{"compound": "auricupride (Cu₃Au)", "measured": "standard entropy = 37.15 J/(mol K) for Cu0.75Au0.25 (S(298.15 K) - S(0) from isothermal calorimetry)", "method": "r2SCAN meta-GGA", "vibrational entropy at 50 K [J/(mol K)]": 16.4, "vibrational entropy at 100 K [J/(mol K)]": 52.8, "vibrational entropy at 200 K [J/(mol K)]": 110.0, "vibrational entropy at 298 K [J/(mol K)]": 147.2, "vibrational entropy at 600 K [J/(mol K)]": 215.2, "vibrational entropy at 1000 K [J/(mol K)]": 266.0}
{"compound": "Nb5CuB3", "space_group": "Cmcm", "method": "PET-MAD, harmonic, on a structure that the potential relaxed and DFT didn't", "ω_upper/ω_lower of the lowest phonon gap (MLIP, 1 if none)": 1.55, "E_ZP (ML potential) [meV atom⁻¹]": 56.7, "MLIP vibrational entropy S_vib at 298 K [J/(mol K)]": 194.4}
{"compound": "Mg2TiAu3", "space_group": "P4/mmm", "system": "(110) surface, 4.5 Å film", "method": "PBEsol+DMFT", "linear specific heat coefficient γ [mJ/(mol K²)]": 18.450}
{"compound": "Tb4PdGa12", "space_group": "Im-3m", "method": "r²SCAN, harmonic", "high-to-low edge ratio of the lowest-lying vibrational band gap at the r2SCAN level (1 if no gap opens)": 1, "E_ZPE (r2SCAN) [meV atom⁻¹]": 24.7, "lattice vibrational entropy (r2SCAN, T = 298 K) [J/(mol K)]": 648}